Computed values

Task: estimate the vdW-DF result for Mn2FeGa in P4/mmm.
Answer: magnetization M 1.43 μB/atom
When Mn2FeGa (tetragonal Heusler (D0_22-type), I4/mmm) is measured, the saturation moment per atom is 0.1775 μB (5 K, magnetometry).

Q: What does r2SCAN give for V6W3Mo in P21/m?
A: The magnetization M is 0.14 μB/atom.

Q: What does r²SCAN+D4 give for Pt3ZrC32S16F48 in P-1?
A: The magnetization M is 0.00 μB/atom.

Q: What does PBEsol give for Co1 F6 W1 in R-3 (cell parameters taken from MnWF₆)?
A: The magnetization M is 0.12 μB/atom.